DFT results

## WSe2:As (N_As = 10^17.5 cm⁻³, T_growth = 1100 °C, anion share = 0.12)
Our DFT code (r²SCAN) results
remark: in holes, at the solubility limit
log10 doping limit (cm⁻³): 20.21

## Ag3PS4 (Pmn21), (100) surface, 11.3 Å film
PBEsol results
calculated E_g: 1.76 eV
expt.: bulk Ag3PS4 (Pmn21): optical gap 2.43 eV (at room temperature, by diffuse reflectance)

## trigonal intermetallic K2GaPb6 (P-3m1)
r²SCAN results
theoretical density: 7.90 g cm⁻³
decomposition energy ΔE_d (compound minus competing phases): 38 meV atom⁻¹
cohesive energy (E_coh): 2.55 eV per atom
density of states at the Fermi level: 0.36 per eV per atom

## Al2PSb (P3m1), -4.5% biaxial strain in the (0001) plane, other dimensions held
PET-OMat-S (machine-learned potential) results
strain energy: 49.90 meV atom⁻¹
average of the two in-plane principal stresses (tension taken as positive): -7.564 GPa

## monoclinic lithium nickel iron oxide Li5Ni2Fe2O10 (C2)
r²SCAN+U results
theoretical density: 4.19 g cm⁻³
decomposition energy ΔE_d (compound minus competing phases): 63 meV atom⁻¹

## monoclinic TeIBr (P21/m)
r²SCAN+D4 results
cell volume per atom: 35.4 Å3/atom

## LiBH4 (F-43m)
rev-vdW-DF2 results
cell volume per atom: 8.2 Å3/atom

## alpha-BiB3O6 (C2)
HSE06 results
calculated E_g: 5.22 eV
expt.: band gap 4.55 eV (single crystal)

## trigonal niobium molybdenum nitride NbMoN2 (P3m1), N-site Se (Se_N) (site 2 of 4), doped with 25% selenium
r²SCAN results
DOS near E_F (about ±0.4 eV): 0.473 states/eV per atom

## wurtzite ZnSe
B3LYP results
calculated E_g^dir: 2.806 eV
expt.: band gap 2.83 eV (wurtzite, 300 K, direct)

## hexagonal NaBF4 (P6222)
r²SCAN+rVV10 results
theoretical density: 2.28 g cm⁻³
decomposition energy ΔE_d (compound minus competing phases): 18 meV atom⁻¹
cohesive energy (E_coh): 5.02 eV per atom
expt.: NaBF4 (phase not stated): density 2.47 g/cm³ (298 K, orthorhombic crystals)

## rhombohedral NaHF2 (R-3m), at 6 GPa
PBEsol results
volumetric strain: -13.03 %

## monoclinic cesium bismuth oxide CsBiO2 (C2/c)
HSE06 results
magnetic moment per atom: 0.00 Bohr magnetons per atom

## rhombohedral cesium sodium lead telluride CsNaPb2Te3 (R3m)
r²SCAN results
ion-clamped dielectric constant: 9.28
lowest Γ-point optical vibrational wavenumber: 27 1/cm
frequency of the highest optical mode at the Γ point (LO–TO splitting included): 237 1/cm

## rhombohedral PbZnSiS4 (R3m)
LDA results
cell volume per atom: 21.5 Å3/atom

## orthorhombic niobium tungsten sulfide NbWS4 (Pmmn), atomically thin sheet, thickness 1 layer
PBE+D3(BJ) results
cleaving energy: 0.57 J m⁻²

## AlB2-type NbB2
PBEsol results
product of resistivity and electron mean free path in the ab plane: 6.055 10⁻¹⁶ Ω m²
product of resistivity and electron mean free path along the c direction: 6.025 10⁻¹⁶ Ω m²

## 1T-HfSe2 (P-3m1), atomically thin sheet, 4 ML
PBE+D3(BJ) results
cleaving energy: 0.46 J m⁻²

## hexagonal sodium lead phosphide NaPbP (P63mc)
r²SCAN+rVV10 results
theoretical density: 5.45 g cm⁻³
decomposition energy ΔE_d (compound minus competing phases): 27 meV atom⁻¹
cohesive energy (E_coh): 2.91 eV per atom

## hexagonal zirconium antimonide Zr5Sb3 (P63/mcm), compare: elements
LDA results
V_0 (LDA): 21.38 Å3/atom
LDA-calculated formation enthalpy ΔH_f at 0 K: -0.754 eV per atom
largest magnetic moment on any atom from DFT-LDA: 0.00 Bohr magnetons

## WS2:Ta (N_Ta = 10^20 cm⁻³, T_growth = 900 °C, anion share = 0.45)
VASP (PBEsol with hybrid band edges) results
common logarithm of the number of holes per cubic centimeter: 18.79
log₁₀ of the solubility C_sol in cm⁻³: 20.51
solute supersaturation Δμ: -0.415 eV

## cubic intermetallic Ac4Sn3 (I-43d)
r²SCAN+rVV10 results
magnetic moment per atom: 0.00 Bohr magnetons per atom

## LiPb2SbTe4 (C2/m)
r²SCAN+rVV10 results
magnetic moment per atom: 0.00 Bohr magnetons per atom

## hexagonal sodium niobium selenide NaNb3Se6 (P-62m)
r²SCAN results
remark: the magnetic order is undecided
magnetic moment per atom: 0.00 Bohr magnetons per atom

## monoclinic technetium rhodium silicide TcRhSi2 (P21)
LDA results
reflectance at a wavelength of 58.4 nm from time-dependent density functional theory: 27.6 %
reflectance at a wavelength of 30.4 nm from time-dependent density functional theory: 0.78 %
attenuation length at a wavelength of 58.4 nm from time-dependent DFT: 8.9 nm
attenuation length at a wavelength of 30.4 nm from time-dependent DFT: 17.1 nm

## bulk Janus 3R-MoSSe, atomically thin sheet, 4 ML
PBE+D3(BJ) results
cleaving energy: 0.66 J m⁻²

## rock-salt NaF
LDA results
bulk modulus B_0: 63 GPa
expt.: bulk modulus 48.2 GPa (300 K, adiabatic)

## rhombohedral lead mercury fluoride PbHgF6 (R-3)
r²SCAN+rVV10 results
bulk modulus B_0: 33 GPa

## Ca3Ir4Ga4 (I-43m)
r²SCAN results
phonon-limited resistivity at 300 K along the most conductive direction (r2SCAN): 79.44 μΩ-cm

## ScAl2N3 (P-3m1)
PBEsol on HSE06 bands + spin-orbit coupling results
300 K electron mobility averaged over x, y and z: 314.9 cm²/(V s)
μ_e in the basal plane at 300 K: 326.4 cm²/(V s)
electron mobility μ_e in the c direction at 300 K: 292.0 cm²/(V s)
hole mobility μ_h at 300 K (averaged over directions): 255.0 cm²/(V s)
hole mobility in the ab plane at 300 K: 124.8 cm²/(V s)
300 K hole mobility along the crystallographic c axis: 515.3 cm²/(V s)

## 2Ha-TaSe2
r²SCAN+rVV10 results
theoretical density: 8.43 g cm⁻³
expt.: density 8.66 g/cm³ (2H)

## NbMo3S6Se2 (Pm)
r²SCAN+D3(BJ) results
E_form: -1.02 eV per atom